First-principles data

Experimentally, TaHfC2 (alloy, Fm-3m) has a Young's modulus of 549 GPa (95.7% dense). Within r2SCAN, TaHfC2 (P4/mmm, #123) is found to have a density of states within about 0.2 eV of the Fermi level of 0.251 states/eV per atom, a mean Fermi velocity of 8.505 10⁵ m/s, a shear modulus (Hill average) of 214.3 GPa, a Young's modulus (Hill average) of 516.6 GPa, an elastic constant C11 of 563.0 GPa and an elastic constant C12 of 174.0 GPa.
Within r2SCAN+rVV10, LiBe2(BO3)F2 (Ccc2, #37) is found to have a formation energy of -3.02 eV per atom.
Ba2Co2O5 (Pmma, #51) was studied in r2SCAN+U, where its volume equals 16.3 Å³ per atom.
Within VASP (PBE+U), Ba in 30 nm of Ga18In18N36 is found to have a level above the valence edge of 1.042 eV, a barrier to electron capture of 0.0124 eV, a log10 of the SRH lifetime of -9.99 s and an internal quantum efficiency at 1000 A/cm² of 0.0467 %.
Within r2SCAN, Au2AgSn (P-6m2, #187) is found to have a volume of 21.8 Å³ per atom.
Within r2SCAN+U, Zn4CoO5 (P3m1, #156) is found to have a density of 5.61 g/cm³ and an energy above competing phases of 2 meV/atom.
pseudo-hollandite TlCr5S8 was studied in r2SCAN, where its density equals 4.61 g/cm³, its energy above competing phases equals -6 meV/atom and its cohesive energy equals 4.10 eV/atom.
CsCdBr3 (P63/mmc) was studied in r2SCAN, where its magnetic moment equals 0.00 μB per atom.
Rb2Tl3InCr6O24 (P-3) was studied in HSE06, where its theoretical band gap equals 3.10 eV.
Within r2SCAN, Na3SbS4 (I-43m) is found to have a density of 2.87 g/cm³, an energy above competing phases of 5 meV/atom and a cohesive energy of 3.13 eV/atom.
Within LDA, Ti2HfCN2 (I4mm, #107) (remark: doubtful: it includes the strain energy of another functional's geometry) is found to have a formation energy of -1.98 eV per atom.
Within r2SCAN+U, CsCr2F5 (C2/c) is found to have a largest atomic moment of 3.13 μB, a magnetisation of 0.00 T and a lead of parallel spins over the best other order of -32.2 meV per magnetic atom.
Within LDA, Y2CuAl3 (P3m1, #156) is found to have a volume of 19.5 Å³ per atom.
Within PBEsol, GaAl2SbP2 (P3m1, #156) is found to have a lowest optical phonon at the zone centre (negative if imaginary) of 51.63 cm⁻¹.
TaSeS (P3m1, #156) was studied in LDA, where its formation energy equals -1.00 eV per atom.
AlB2N3 (I-4m2, #119) (+1% biaxial strain in the (100) plane) was studied in LDA, where its theoretical smallest direct gap equals 3.406 eV.
Ce2BiON (I-4m2, #119) was studied in r2SCAN, where its volume equals 21.3 Å³ per atom.
Within RPBE, W2MoO9 (Cmmm, #65) (at 10 GPa) is found to have a theoretical band gap of 0.20 eV.
Li2CuP (Cmcm, #63) was studied in r2SCAN+rVV10, where its magnetic moment equals 0.00 μB per atom.
Within PBE0, NH3BH3 (Pmn21) is found to have a band gap by PBE0 of 8.18 eV.
When AgBiTe2 (P-3m1) is measured, the volume is 29.89 Å³/atom (diffraction). AgBiTe2 (P3m1, #156) was studied in r2SCAN+rVV10, where its volume equals 31.7 Å³ per atom.
ThMn2CoGe (I4mm, #107) was studied in r2SCAN, where its formation energy equals -0.33 eV per atom.
When Te (P3121) is measured, the volume is 33.77 Å³/atom (diffraction). Within r2SCAN, Te (P3121) is found to have a volume of 35.7 Å³ per atom.
Na2(BF4)(BH4) (Amm2, #38) was studied in r2SCAN, where its density equals 1.85 g/cm³, its energy above competing phases equals 19 meV/atom and its cohesive energy equals 4.04 eV/atom.